Calculated properties

Formula & Space group & Case & Functional & Remark & Result & lab value \\
\hline
GaRh$_{5}$Sc$_{4}$ & P4/mmm & - & r²SCAN & - & reflection dip wavelength λ$_{dip}$ 410 nm; reflectivity at the dip 32 % & - \\
CsCu2Mn3Te6 & C2/m & - & r²SCAN+rVV10 & - & NN Cu–Te separation 2.56 angstrom; NN Cu–Mn separation 2.65 angstrom; NN Mn–Te separation 2.76 angstrom; NN Cs–Te separation 3.82 angstrom & - \\
Li$_{2}$O$_{8}$P$_{2}$Zr & P-3 & - & r²SCAN shifted to the HSE06 gap & - & optical absorption edge at 1 μm⁻¹ (direct transitions only) 5.71 eV; calculated blueshift of the absorption onset from the bandgap 0.06 eV; optical absorption edge at 10 μm⁻¹ (direct transitions only) 5.93 eV; linear absorption coefficient (direct transitions, 589 nm) 0.00 per μm; ideal solar cell efficiency for a 0.5 μm thick absorber with direct absorption only 0.0 % & - \\
Ga$_{2}$O$_{4}$Sr & P2$_{1}$/m & - & r²SCANh & - & V/N 12 Å^3/atom & Ga2O4Sr (P21/c): volume 14.42 Å³/atom (diffraction) \\
AlHf$_{2}$Rh$_{3}$ & P-3m1 & - & r²SCAN & - & ε$_{2}$^inter(3 eV) 13; ε$_{2}$^inter(5 eV) 13 & - \\
InGa2P3 & I-4m2 & at 4 GPa & GAM & - & lowest Γ-point phonon frequency excluding acoustic modes (imaginary reported as negative) 68.67 cm-1 & - \\
LaAlO3 & - & neutral O vacancy, rhombohedral, charge 0 & HSE06 & this method missed its lab check & formation energy with respect to 1/2 O$_{2}$ in the gas phase 6.48 eV & - \\
FeTa$_{5}$(110) surface & P4/mmm & 6.7 Å thick film & PBEsol & - & net spin moment 0.1 μB/atom & - \\